With SevenNet-l3i5 (machine-learned potential), we obtain for MgTaNi$_{2}$ [P4/mmm] a C$_{44}$ of 35.36 GPa, a ν$_{VRH}$ of 0.347, a longitudinal wave velocity of the polycrystalline aggregate of 4.058 km s⁻¹, an isotropic aggregate V$_{S}$ of 1.962 km s⁻¹ and a Θ$_{D}$ (elastic) of 266.7 K.
Calculations on TaW$_{5}$Ti$_{2}$ [I4/mmm] with EAM (force field) yield a C$_{44}$ of 128.5 GPa, a ν$_{VRH}$ of 0.290, a longitudinal wave velocity of the polycrystalline aggregate of 4.998 km s⁻¹, an isotropic aggregate V$_{S}$ of 2.720 km s⁻¹ and a Θ$_{D}$ (elastic) of 355.1 K.
Calculations on HfTa$_{2}$SiC$_{4}$ [R3m] with SevenNet-l3i5 (machine-learned potential) yield a C$_{44}$ of 65.01 GPa, a ν$_{VRH}$ of 0.382, a longitudinal wave velocity of the polycrystalline aggregate of 5.427 km s⁻¹, an isotropic aggregate V$_{S}$ of 2.371 km s⁻¹ and a Θ$_{D}$ (elastic) of 358.2 K.
Calculations on MgSrZn$_{2}$O$_{4}$ [I-42m] with SevenNet-l3i5 (machine-learned potential) yield a C$_{44}$ of 39.99 GPa, a ν$_{VRH}$ of 0.339, a longitudinal wave velocity of the polycrystalline aggregate of 5.041 km s⁻¹, an isotropic aggregate V$_{S}$ of 2.488 km s⁻¹ and a Θ$_{D}$ (elastic) of 350.8 K.
With DFT-HSE06, we obtain for Ba$_{2}$ScTiO$_{6}$ [Fm-3m] a C$_{44}$ of 79.80 GPa, a largest atomic spin magnetic moment of 0.192 Bohr magnetons, a ν$_{VRH}$ of 0.299, a longitudinal wave velocity of the polycrystalline aggregate of 6.583 km s⁻¹, an isotropic aggregate V$_{S}$ of 3.524 km s⁻¹ and a Θ$_{D}$ (elastic) of 491.8 K.
With PET-OMAD-S (machine-learned potential), we obtain for Sr$_{8}$CuN$_{4}$ [R-3m] a C$_{44}$ of 7.75 GPa, a ν$_{VRH}$ of 0.273, a longitudinal wave velocity of the polycrystalline aggregate of 3.389 km s⁻¹, an isotropic aggregate V$_{S}$ of 1.895 km s⁻¹ and a Θ$_{D}$ (elastic) of 208.8 K.
Calculations on Rb$_{2}$PbBr$_{2}$I$_{2}$ [I4/mmm] with WC yield a C$_{44}$ of -0.90 GPa.
Calculations on AgCd$_{2}$GaS$_{4}$ [I-42m] with PET-MAD-S 1.6+D3(BJ) (machine-learned potential) yield a C$_{44}$ of 23.80 GPa, a ν$_{VRH}$ of 0.378, a longitudinal wave velocity of the polycrystalline aggregate of 4.262 km s⁻¹, an isotropic aggregate V$_{S}$ of 1.889 km s⁻¹ and a Θ$_{D}$ (elastic) of 223.1 K.
Calculations on AgLaCoAl$_{2}$ [P4/mmm] with SevenNet-l3i5 (machine-learned potential) yield a C$_{44}$ of 8.08 GPa and a ν$_{VRH}$ of 0.354.
Calculations on Sc$_{2}$Co$_{3}$Ga [R-3m] with PET-OMat-S (machine-learned potential) yield a C$_{44}$ of 43.85 GPa, a ν$_{VRH}$ of 0.336, a longitudinal wave velocity of the polycrystalline aggregate of 5.411 km s⁻¹, an isotropic aggregate V$_{S}$ of 2.690 km s⁻¹ and a Θ$_{D}$ (elastic) of 370.7 K.
Calculations on CuAsN$_{2}$ [I-42d] with DFT-PBEsol yield a C$_{44}$ of 86.09 GPa, a ν$_{VRH}$ of 0.321, a longitudinal wave velocity of the polycrystalline aggregate of 6.455 km s⁻¹, an isotropic aggregate V$_{S}$ of 3.314 km s⁻¹ and a Θ$_{D}$ (elastic) of 495.3 K.
Calculations on 2H-ZnS with Stillinger-Weber (force field) yield a C$_{44}$ of 20.44 GPa, a ν$_{VRH}$ of 0.372, a longitudinal wave velocity of the polycrystalline aggregate of 5.162 km s⁻¹, an isotropic aggregate V$_{S}$ of 2.330 km s⁻¹ and a Θ$_{D}$ (elastic) of 289.4 K. In experiments on it, the C44 is 28 GPa (single crystal, ultrasonic) and the Poisson's ratio is 0.31 (single crystal). In experiments on ZnS (F-43m), the longitudinal speed of sound is 5.4 km/s (from the elastic moduli and density), the transverse speed of sound is 2.776 km/s (295 K, Voigt-Reuss-Hill average of measured elastic constants) and the Debye temperature is 339 K (calorimetric, low-temperature heat capacity).
Calculations on PdPt$_{5}$Fe$_{2}$ [I4/mmm] with PET-OMat-S (machine-learned potential) (remark: not the ground state) yield a C$_{44}$ of 102.7 GPa, a ν$_{VRH}$ of 0.321, a longitudinal wave velocity of the polycrystalline aggregate of 4.248 km s⁻¹, an isotropic aggregate V$_{S}$ of 2.180 km s⁻¹ and a Θ$_{D}$ (elastic) of 295.8 K.
With MACE-MPA-0 (machine-learned potential), we obtain for Ba$_{3}$Lu$_{2}$O$_{7}$ [I4/mmm] a C$_{44}$ of 31.44 GPa, a ν$_{VRH}$ of 0.294, a longitudinal wave velocity of the polycrystalline aggregate of 4.484 km s⁻¹, an isotropic aggregate V$_{S}$ of 2.420 km s⁻¹ and a Θ$_{D}$ (elastic) of 310.7 K.
With PET-OMat-S (machine-learned potential), we obtain for Mg$_{4}$CdZnO$_{6}$ [P-3m1] a C$_{44}$ of 57.12 GPa, a ν$_{VRH}$ of 0.281, a longitudinal wave velocity of the polycrystalline aggregate of 7.008 km s⁻¹, an isotropic aggregate V$_{S}$ of 3.871 km s⁻¹ and a Θ$_{D}$ (elastic) of 588.5 K.
Calculations on CoRh2Ni [I-4m2] with SevenNet-l3i5 (machine-learned potential) yield a C$_{44}$ of 118.4 GPa, a ν$_{VRH}$ of 0.376, a longitudinal wave velocity of the polycrystalline aggregate of 5.772 km s⁻¹, an isotropic aggregate V$_{S}$ of 2.575 km s⁻¹ and a Θ$_{D}$ (elastic) of 370.6 K.
Calculations on NaGaGeO$_{4}$ [I-4] with PET-OMAD-S (machine-learned potential) yield a C$_{44}$ of 29.04 GPa, a ν$_{VRH}$ of 0.304, a longitudinal wave velocity of the polycrystalline aggregate of 4.412 km s⁻¹, an isotropic aggregate V$_{S}$ of 2.339 km s⁻¹ and a Θ$_{D}$ (elastic) of 320.3 K.
With PET-MAD-S 1.6 (machine-learned potential), we obtain for D022 TaPt3 [I4/mmm] a C$_{44}$ of 128.8 GPa, a ν$_{VRH}$ of 0.291, a longitudinal wave velocity of the polycrystalline aggregate of 4.245 km s⁻¹, an isotropic aggregate V$_{S}$ of 2.305 km s⁻¹ and a Θ$_{D}$ (elastic) of 306.3 K.
Calculations on Bi$_{3}$InS$_{6}$ [R3m] with MACE-MPA-0+D3(BJ) (machine-learned potential) yield a C$_{44}$ of 14.58 GPa and a ν$_{VRH}$ of 0.296.
Calculations on K$_{4}$Na$_{2}$PBi [P-6m2] (constrained to the K$_{4}$Na$_{2}$AsBi lattice) with PET-MAD-S 1.6 (machine-learned potential) yield a C$_{44}$ of 8.90 GPa, a ν$_{VRH}$ of 0.229, a longitudinal wave velocity of the polycrystalline aggregate of 3.128 km s⁻¹, an isotropic aggregate V$_{S}$ of 1.855 km s⁻¹ and a Θ$_{D}$ (elastic) of 185.4 K.
With SevenNet-0 (machine-learned potential), we obtain for Ga$_{2}$AlB$_{2}$As$_{5}$ [R3m] (R3m-ordered, unlike-pair fraction 30%) a C$_{44}$ of 26.80 GPa, a highest Gamma-point phonon wavenumber of the calculated cell of 566.1 cm-1, an energy measured from that of the R3m ordering with an unlike-pair fraction of 40% of 1.693 meV per atom, a ν$_{VRH}$ of 0.305, an empirically estimated Vickers hardness of 4.872 GPa and a longitudinal wave velocity of the polycrystalline aggregate of 4.859 km s⁻¹.
With DFT-r2SCAN, we obtain for CrFrTe2 [R-3m] a C$_{44}$ of 20.93 GPa, a largest atomic spin magnetic moment of 3.430 Bohr magnetons, a ν$_{VRH}$ of 0.244, a longitudinal wave velocity of the polycrystalline aggregate of 3.070 km s⁻¹, an isotropic aggregate V$_{S}$ of 1.787 km s⁻¹ and a Θ$_{D}$ (elastic) of 182.6 K.